Simulation summary

DFT-r2SCAN run on Ir₃Ge₇ (space group Im-3m) (remark: metallic, and in good metals electrons carry most of the heat) finished: Pugh ratio (K/G) = 1.62, longitudinal wave velocity = 5.22 km/s, transverse elastic wave velocity vt = 3.04 km/s, mean sound velocity vm = 3.37 km/s, Debye temperature TD = 394 K, minimum lattice thermal conductivity = 0.97 W/(m·K)
DFT-r2SCAN run on ScC (space group I4/mmm) finished: formation enthalpy = -0.20 eV atom⁻¹
r²SCAN+SOC run on RbTl₂InCl₄ (space group P2/m) finished: magnitude of the valence-band spin splitting = 0.00 meV, valence-band linear Rashba/Dresselhaus spin-splitting coefficient = 0.00 eV Å, magnitude of the conduction-band spin splitting = 0.00 meV, conduction-band spin-splitting coefficient α = 0.00 eV Å
DFT-HSE06 run on (010) CaMg₅Se₆ surface (space group C2/m), 11.7 Å slab finished: surface ionization potential = 5.68 eV
DFT-PBEsol run on Pu₂Zn₃Ga (space group R-3m) finished: cell volume per atom = 17.8 Å³ per atom
r²SCAN+rVV10 run on Ra2US6 (space group P42/nmc) finished: spin splitting between the valence band edges = 0.95 eV, energy separation between the spin-up and spin-down conduction band minima = 0.26 eV
DFT-HSE06 run on ZnSiN₂ (space group P3m1) finished: calculated band gap = 4.06 eV
r²SCAN+U run on TiV₂O₆ (space group Pnnm) finished: max. atomic moment = 0.81 μB, saturation magnetization = 0.00 T, E(lowest non-FM order) − E(FM) = -2 meV per magnetic atom
DFT-r2SCAN run on Sc₄BiP₃ (space group P6₃/mmc) finished: absorption cross section per unit volume of a small sphere in water from 400 to 700 nm = 14 μm²/μm³, absorption cross section per unit volume of a small sphere in water from 700 to 1350 nm = 7.6 μm²/μm³
DFT-PBEsol run on InGaAlVAs4 (space group Pm), +2.4% uniaxial strain along [100] finished: lowest optical-branch frequency at the BZ center (negative for an imaginary mode) = 39.16 cm-1
mTASK run on 2H-AgAlO₂ finished: calculated maximum gap around the Fermi energy = 2.310 eV, calculated electronic gap between occupied and empty levels = 2.310 eV; vs measured: AgAlO2 (Pna21): optical gap 2.8 eV (give or take 0.1, at an unstated temperature, by diffuse reflectance, on a powder)
r²SCAN+rVV10 run on NaInI2 (space group R3m) finished: energy above the convex hull = 57 meV atom⁻¹, cohesive energy = 2.61 eV atom⁻¹, volumetric mass density = 4.42 g/cm^3, DFT+SOC formation energy = -0.924 eV atom⁻¹
r²SCAN+rVV10 run on CdI2-type SiS₂ (space group P-3m1) finished: average phonon frequency of the Si atoms = 338 cm-1, average phonon frequency of the S atoms = 287 cm-1
r²SCAN with HSE06 band edges run on Ga2SbP (space group I-42d), Sb on P's site, in the growth that favours it most finished: formation energy with the Fermi level at midgap = 0.21 eV
PET-OMat-S (machine-learned potential) run on LiSrBi (space group P4/nmm) (remark: without LO-TO splitting) finished: top zone-centre optical mode = 329 cm-1
r²SCAN+U run on PbCuNiF6 (space group C2/c) finished: average partial charge on lead by Bader partitioning = 1.67 e, average partial charge on copper by Bader partitioning = 1.45 e, average partial charge on nickel by Bader partitioning = 1.49 e, average partial charge on fluorine by Bader partitioning = -0.77 e
r²SCAN+rVV10 run on C₉H₁₅NOS (space group P-1) finished: CBM effective mass = 2.30 m_e
HSEsol run on HfZrRuN₃ (space group P3m1) finished: calculated band gap = 0.00 eV
DFT-r2SCAN run on Eu₂Li₂Te₂HF (space group P2₁/m), superlattice with 2/2 periodicity finished: incompressibility = 40 GPa
r²SCAN+U run on MnSb₂O₆ (space group P321) finished: electron eff. mass (ab plane) = 0.29 m_e, electron effective mass along c = 0.34 m_e
DFT-r2SCAN run on Na₂(H₆TeO₆)(SO₄) (space group Cc) finished: energy above the convex hull = 0.0 meV atom⁻¹, cohesive energy = 3.85 eV atom⁻¹, volumetric mass density = 2.91 g/cm^3, DFT+SOC formation energy = -1.358 eV atom⁻¹
DFT-HSE06 run on NbAu (space group P21/m) finished: lowest optical-branch frequency at the BZ center (negative for an imaginary mode) = 50.39 cm-1
r²SCAN+rVV10 with HSE06 band edges run on Sc₂TeS₂ (space group Immm), missing tellurium atom, growth conditions most conducive to defect formation (remark: further charges may be stable) finished: formation energy with the Fermi level at midgap = 1.92 eV
DFT-r2SCAN run on VMo₅ (space group Cmmm) finished: closest Mo–Mo contact distance = 2.70 Å, nearest-neighbour V–Mo distance = 2.70 Å
DFT-r2SCAN run on LiBaAsF6 (space group P312) finished: Vzz at the F nucleus = 6.85 ×10²¹ V/m², ηQ(F) = 0.12
r²SCAN+rVV10 run on RbLuFeS₃ (space group P2₁/m) finished: average atomic basin volume of rubidium from Bader analysis = 27.0 Å³, average atomic basin volume of lutetium from Bader analysis = 13.6 Å³, average atomic basin volume of iron from Bader analysis = 12.1 Å³, average atomic basin volume of sulfur from Bader analysis = 31.0 Å³
r²SCAN+rVV10 run on MnTa2Te6 (space group C2/m) finished: Mn 3d orbital occupancy per atom = 5.5, occupied Mn 3d band centre relative to EF = -3.34 eV, Ta 5d orbital occupancy per atom = 4.1, occupied Ta 5d band centre relative to EF = -2.40 eV, Te 5s orbital occupancy per atom = 1.8, occupied Te 5s band centre relative to EF = -11.35 eV
DFT-PBEsol run on Cs₂KYBr₆ (space group Fm-3m) (remark: doubtful) finished: hole effective mass mh* harmonically averaged over directions = 1.655 m_e
r²SCAN with HSE06 band edges run on Cu₂CdSnSe₂S₂ (space group Fmm2), substitutional fluorine on the selenium site, growth conditions most conducive to defect formation (remark: further charges may be stable) finished: E_f(q = +1, EF = E_VBM) = 0.56 eV, E_f(q = -1, EF = E_VBM) = 1.93 eV
r²SCAN+rVV10 run on Ag₃Bi₂SnTe₆ (space group C2/m) finished: nearest-neighbour Ag–Te distance = 2.97 Å, nearest-neighbour Sn–Te distance = 3.10 Å, nearest-neighbour Bi–Te distance = 3.12 Å
r²SCAN+U run on SrPaMo₂O₈ (space group I-4) finished: energy above the convex hull = 177 meV atom⁻¹, volumetric mass density = 6.71 g/cm^3, DFT+SOC formation energy = -2.756 eV atom⁻¹
DFT-HSE06 run on RbPdIO₆ (space group P312) finished: calculated smallest valence-to-conduction band separation at the same k-point = 3.34 eV, calculated electronic band gap Eg with SOC included = 3.28 eV, calculated minimum direct band gap with spin-orbit coupling = 3.28 eV